Simulation summary

| Compound | Symmetry | Case | Method | Remark | Result | expt. |
|---|---|---|---|---|---|---|
| cubic Laves phase yttrium dialuminide | - | (100) surface, terminated by a half layer of Y over 2 Al | r²SCAN | - | directionally averaged tensile surface stress 1.1 N/m | - |
| francium silver copper chloride (FrAgCu2Cl4) | #23 | - | HSE06 | - | calculated smallest direct gap 4.12 eV; bandgap calculated with spin–orbit coupling (SOC) 3.55 eV; calculated minimum direct band gap with spin-orbit coupling 4.10 eV | - |
| SmCuO2 | R-3m | at 600 K | r²SCAN | - | lattice contribution to the thermal conductivity along a within one grain of size 100 nm 3.1 W/mK; lattice thermal conductivity along the b axis within a single 100 nm grain 3.1 W/mK; grain-interior phonon thermal conductivity parallel to c at 100 nm grain size 3.2 W/mK | - |
| germanium(IV) oxide | #40 | - | r²SCAN | - | ε∞ 2.60; ionic part of the relative permittivity 2.30; optical refractive index 1.61; linear birefringence 0.010; normal-incidence reflectance below the band gap 0.055; αel 4.05 Å³ per formula unit | GeO2 (P42/mnm): electronic permittivity 4.1 (in the basal plane); GeO2 (hexagonal, P3121): size of the birefringence 0.04; GeO2 (quartz, P3121): refractive index 1.735 |
| Hf-Sn compound HfSn2 | #63 | - | optPBE-vdW | - | volume 23.4 A^3/atom | - |
| sodium lithium bromide (NaLiBr2) | #123 | - | PET-OMAD-S (machine-learned potential) | - | volume 23.2 A^3/atom | - |
| Sc5Ni4Si6 | Immm | - | r²SCAN | - | net spin moment 0.00 μB per atom | - |
| hafnium niobium carbide (Hf2NbC2) | #15 | - | r²SCAN | - | (ρλ)_max (worst transport axis) 22.7 ×10⁻¹⁶ Ω m² | - |
| Mg-Au-In compound MgAu5In2 | #139 | - | r²SCAN | - | Au-5d N(EF) per eV per Au atom 0.076; In-5s N(EF) per eV per In atom 0.15; In-5p N(EF) per eV per In atom 0.27 | - |
| magnesium silver antimonide (MgAg4Sb2) | #166 | - | r²SCAN | - | ε″ (interband, 3 eV) 19; ε″ (interband, 5 eV) 4.8 | - |
| strontium nickel rhenium oxide (Sr4NiRe2O12) | #166 | - | r²SCAN+U | has imaginary modes | lowest phonon frequency ω_min (imaginary shown as negative) -98 1/cm; phonon cut-off frequency ν_max 867 1/cm | - |
| magnesium monoxide | #225 | vacancy–vacancy complex (V_O–V_Mg) | HSE06 | shallow levels aren't counted | q_max (most positive stable charge) 1 e; most negative stable charge state -2 e | - |
| ThTe | Pm-3m | (100) surface, ending in half a plane of Te over Th | r²SCAN+rVV10 | - | directionally averaged tensile surface stress 2.2 N/m | - |
| CoPtTeO6 | #102 | - | r²SCAN+U | - | largest sphere-integrated spin magnetic moment 2.56 μB; energy difference E_non-AM − EAM between the most stable non-altermagnetic and altermagnetic orders -6.5 meV per magnetic atom | - |
| ZrCu2P2 | P-3m1 | - | r²SCAN | - | root mean square atomic displacement (Zr, ∥ c, 298 K) 0.070 Å; root mean square atomic displacement (Zr, ⊥ c, 298 K) 0.070 Å; root mean square atomic displacement (Cu, ∥ c, 298 K) 0.094 Å; root mean square atomic displacement (Cu, ⊥ c, 298 K) 0.087 Å; root mean square atomic displacement (P, ∥ c, 298 K) 0.070 Å; root mean square atomic displacement (P, ⊥ c, 298 K) 0.069 Å | - |
| Hf2N2S | #194 | - | r²SCAN | - | shear modulus of elasticity 78.6 GPa; elastic modulus (E) 206 GPa; Poisson's ratio (μ) 0.31; mass per unit volume 9.75 g/cc; bulk modulus B 179 GPa; A^U 0.15 | - |
| indium aluminum nitride (In2AlN3) | #36 | - | r²SCAN | - | ε∞ 6.09; lowest zone-centre optical mode frequency 106 1/cm; highest phonon frequency at Γ with the non-analytical term correction 753 1/cm; average frequency of the IR-active modes 426 1/cm | - |
| Tl2TcBr5Cl | I4mm | - | r²SCAN + SOC | - | orbital magnetic moment of chlorine with spins along c 0.000 μB; μ_orb of Cl (spins ∥ a) 0.002 μB | - |
| Hf-Zr-Cr-Mo compound HfZrCr2Mo2 | #44 | - | HSE03 | - | shear sound speed (polycrystalline) 2.568 km s⁻¹; θD from elastic constants 339.4 K | - |
| Hg2NiTeO6 | #148 | - | r²SCAN+U | - | mass per unit volume 9.54 g/cc | - |
| C14H16O5 | #2 | - | r²SCAN+rVV10 | - | volume 8.6 A^3/atom | - |
| palladium beryllium antimonide (Pd6BeSb2) | #189 | - | r²SCAN | - | plasma frequency ωp 4.18 eV; vF,rms 6.48 ×10⁵ m/s; λ × ρ0 19.0 ×10⁻¹⁶ Ω m²; ωp,min 4.14 eV; max. plasma freq. 4.25 eV; resistivity scaling figure of merit ρλ for the best axis 17.7 ×10⁻¹⁶ Ω m² | - |
| Sn3HgSeTe3 | #38 | - | PET-MAD-S 1.6 (machine-learned potential) | - | bulk elastic modulus 25 GPa | - |
| barium calcium telluride (Ba2CaTe3) | #164 | at 300 K | r²SCAN+rVV10 | - | lattice contribution to the thermal conductivity along a within one grain of size 100 nm 2.7 W/mK; lattice thermal conductivity along the b axis within a single 100 nm grain 2.7 W/mK; grain-interior phonon thermal conductivity parallel to c at 100 nm grain size 3.0 W/mK | - |
| Ba5Ga6O14 | Cmc21 | - | r²SCAN | - | maximum Pockels coefficient r_max 0.54 pm/V; largest EO figure of merit n³r 3.37 pm/V; largest n³r divided by the dielectric constant along the field 0.36 pm/V | - |
| lanthanum nickel rhodium antimonide (LaNiRhSb2) | #129 | - | r²SCAN | - | La-5d N(EF) per eV per La atom 0.35; La-4f N(EF) per eV per La atom 0.074; Ni-3d N(EF) per eV per Ni atom 0.31; Rh-4d N(EF) per eV per Rh atom 0.54; Sb-5s N(EF) per eV per Sb atom 0.040; Sb-5p N(EF) per eV per Sb atom 0.22 | - |
| thallium mercury chloride (TlHgCl3) | #62 | - | PBE | it relaxed far from the starting structure | volume 32.7 A^3/atom | - |
| Ge(110) with a RuAl overlayer | - | - | r²SCAN | - | interfacial energy per unit area (γ_int) 0.84 J/m² | - |
| Co on β-Ga2O3(001) | - | - | r²SCAN with HSE06 band edges | this method failed its lab check | n-type SBH 0.82 eV; p-type SBH 3.36 eV | - |
| strontium gallium silicide (SrGaSi) | #47 | - | r²SCAN | - | ε″ (interband, 0.5 eV) 6.7; ε″ (interband, 0.75 eV) 14; ε″ (interband, 1 eV) 15; ε″ (interband, 1.25 eV) 9.9; ε″ (interband, 1.5 eV) 6.1; ε″ (interband, 2 eV) 7.4 | - |
| calcium bismuth fluoride (Ca5Bi3F) | #140 | at 600 K | r²SCAN+rVV10 | - | median phonon mean free path for heat conduction 8.5 nm; median vg of heat-carrying phonons 1.8 km s⁻¹; thermal-conductivity-weighted median phonon lifetime 4.1 ps | - |
| silver mercury aluminum telluride (AgHg2AlTe4) | #121 | Ni substituting for Al | r²SCAN+rVV10 with HSE06 band edges | - | FWHM at 300 K of the luminescence from electron capture by a centre of charge 0 0.22 eV | - |